Simulation summary

Stillinger-Weber (force field) run on Cd₃STe₂ in I4̄m2, tetragonal finished: mean atomic volume = 30.7 Å³/atom
r²SCAN run on TaCo₂ in Fd3̄m, cubic, ISPIN = 1 finished: mean atomic volume = 12.3 Å³/atom [experiment: TaCo2 (Fd-3m): volume 12.59 Å³/atom (diffraction)]
PBE run on Eu₂GaTaO₆ in P2₁/c, monoclinic finished: mean atomic volume = 12.5 Å³/atom
PBEsol run on GaAl₂P₂As in P3m1, trigonal, +1% equibiaxial strain in (0001) finished: mean atomic volume = 21.5 Å³/atom
PET-MAD-S 1.6+D3(BJ) (machine-learned potential) run on 2H-SnS2 in P-3m1, +1% biaxial strain in the (0001) plane finished: mean atomic volume = 23.2 Å³/atom
PBE run on NiGeSi2 in R-3m finished: mean atomic volume = 16.8 Å³/atom
PBEsol run on rhombohedral NaN₃ finished: mean atomic volume = 14.6 Å³/atom
r2SCAN+rVV10 run on Rb3LaBr6 in R-3c finished: mean atomic volume = 39.8 Å³/atom
vdW-DF2 run on cubic Pb₂MgWO₆ finished: mean atomic volume = 13.8 Å³/atom [experiment: Pb2MgWO6 (Pnma): volume 12.88 Å³/atom (diffraction)]
r²SCAN run on OsSbAs in Pmn21 finished: mean atomic volume = 19.3 Å³/atom
PBE run on MgTa₂B₆ in R3̄m, rhombohedral finished: mean atomic volume = 9.2 Å³/atom
MACE-MPA-0 (machine-learned potential) run on fcc VH₂ finished: mean atomic volume = 6.2 Å³/atom [experiment: volume 6.49 Å³/atom (diffraction)]
r²SCAN run on brownmillerite Sr₂MnGaO₅ finished: mean atomic volume = 13.3 Å³/atom [experiment: volume 13.46 Å³/atom (diffraction)]
r²SCAN run on CsCrF3 in P3121 finished: mean atomic volume = 16.5 Å³/atom
PBEsol run on Sc₂GaBN₄ in Imm2, orthorhombic finished: mean atomic volume = 10.1 Å³/atom
r2SCAN+rVV10 run on GdHCl in R3̄m, rhombohedral finished: mean atomic volume = 19.0 Å³/atom
r²SCAN run on calcite CaCO₃, pressure: 20 GPa finished: mean atomic volume = 10.3 Å³/atom [experiment: CaCO3 (R-3c) at ambient pressure: volume 12.26 Å³/atom (diffraction)]
r²SCAN run on RbAlTe₂ in I4̄2d, tetragonal finished: mean atomic volume = 37.9 Å³/atom
LDA run on zinc-blende Si₀.₅Ge₀.₅, pressure: 1.5 GPa finished: mean atomic volume = 20.2 Å³/atom
PET-OMAD-S (machine-learned potential) run on MgGeN2 in P3m1, +3% biaxial strain in the (0001) plane finished: mean atomic volume = 12.5 Å³/atom
PBEsol run on Zr2B in P-3m1 finished: mean atomic volume = 16.4 Å³/atom
r²SCAN run on LaCo3Cu2 in P6/mmm finished: mean atomic volume = 14.9 Å³/atom
AM05 run on alpha-Sn in Fd3̄m, cubic, -2.4% strain applied along the [110] axis finished: mean atomic volume = 34.9 Å³/atom [experiment: unstrained Sn (Fd-3m): volume 34.19 Å³/atom (diffraction)]
PBE run on K₃V₅Se₁₀ in P1, triclinic finished: mean atomic volume = 25.3 Å³/atom
PBE run on LiScSn in P6₃/mmc, hexagonal finished: mean atomic volume = 20.3 Å³/atom
rVV10 run on GeBi₂Te₄ in R3m, rhombohedral finished: mean atomic volume = 34.2 Å³/atom [experiment: GeBi2Te4 (R-3m): volume 29.61 Å³/atom (diffraction)]
PBEsol run on kotulskite (PdTe), +0.75% equibiaxial strain in (0001) finished: mean atomic volume = 21.2 Å³/atom [experiment: unstrained PdTe (P63/mmc): volume 21.17 Å³/atom (diffraction)]
r²SCAN run on 3C-GaP, pressure: 1.5 GPa finished: mean atomic volume = 20.2 Å³/atom [experiment: GaP (F-43m) at ambient pressure: volume 20.24 Å³/atom (diffraction)]
r2SCAN+U+rVV10 run on Mn₅Cl₈ in P3̄m1, trigonal finished: mean atomic volume = 22.8 Å³/atom
PBEsol run on Ga₃N₂P in P3m1, trigonal finished: mean atomic volume = 14.0 Å³/atom
r2SCAN+rVV10 run on CuAuBr4 in P-1 finished: mean atomic volume = 27.7 Å³/atom
r2SCAN+rVV10 run on Mn2CrHf2N5 in R-3m finished: mean atomic volume = 11.5 Å³/atom